1. LiAlW₄Si₇N₁₆ [R3̄m]: r2SCAN meta-GGA formation energy per atom -1.1 eV per atom
2. PbFCl-type bismuth(III) oxybromide, -4.5% biaxial strain in the (001) plane, other dimensions held: DFT-LDA energy at which optical absorption first reaches 10 per micrometre 3.567 eV, optical reflectance for 589 nm light 24.01 %, RI at 589 nm 2.922, optical constant k at λ = 589 nm 0.000, RI at 193 nm 1.822, optical constant k at λ = 193 nm 2.369; vs experiment: BiOBr (layered BiOBr, P4/nmm): refractive index 2.2 (nanostructure, at 1550 nm, in the basal plane, spectral ellipsometry)
3. CrCoSi [Pnma]: HSE06 hybrid DFT calculated smallest direct band-gap energy Eg,dir 0.90 eV
4. LaCoPoO₆ [P312], +4.5% biaxial strain in the (0001) plane: GGA-PBEsol (remark: doubtful) ⟨ε∞⟩ 11.78, zero-frequency electronic refractive index (directional average) 3.432
5. AgCuCdSiTe₄ [I4̄], point defect Mg_Cu: HSE06 hybrid DFT (0/1+) level relative to the valence band maximum 1.15 eV, donor ionization energy (0/1+) 0.01 eV
6. BaSi₇N₁₀ [Pc], point defect V_Ba, in the growth that favours it most: r2SCAN with HSE06 band edges (remark: further charges may be stable) midgap formation energy 2.81 eV
7. MgPdAgZn [F4̄3m]: r2SCAN meta-GGA shear modulus G 30.3 GPa, elastic modulus (E) 83.1 GPa, Poisson ratio (ν) 0.37, density ρ 8.11 g cm⁻³, bulk modulus of elasticity 108 GPa, universal elastic anisotropy index 5.9
8. Ti₄GaC₂S [P6̄m2], point defect Ge_Ga, 1 in 4: vdW-DF2 average DOS within approximately ±0.4 eV of the Fermi level 0.355 states/eV per atom
9. Nb₄Ga₃ [I4/mmm]: r2SCAN meta-GGA volume 17 A^3/atom
10. Cs2I4O11 [P21/c], C on O's site, site 4e at 0.06 0.75 0.72, in equilibrium with the phases into which the crystal would decompose: r2SCAN with HSE06 band edges midgap formation energy 4.64 eV
11. MoₓW₁₋ₓO₃ (x = 0.5) [P2₁/c], substitutionally disordered alloy: HSE06 hybrid DFT calculated bandgap energy 2.8 eV
12. Ca₃Mg₄Ga₄ [Immm]: r2SCAN meta-GGA formation energy per atom -0.4 eV per atom
13. Hf₃Zr gate on a-SiO₂: r2SCAN with HSE06 band edges (remark: a learned potential made the glass; doubtful) p-type Schottky barrier 5.463 eV
14. Cs₂UBr₄F₂ [C2/m]: r2SCAN+U energy above hull (E_hull) 25 meV/atom, density ρ 4.64 g cm⁻³
15. Cs₂PdF₃Cl [Amm2]: GGA-PBEsol volume 26 A^3/atom
16. Cu₂Au₆In [C2/m]: r2SCAN meta-GGA elastic tensor component C11 161 GPa, elastic tensor component C12 135 GPa, elastic tensor component C13 107 GPa, elastic tensor component C22 156 GPa, elastic tensor component C23 137 GPa, elastic tensor component C33 142 GPa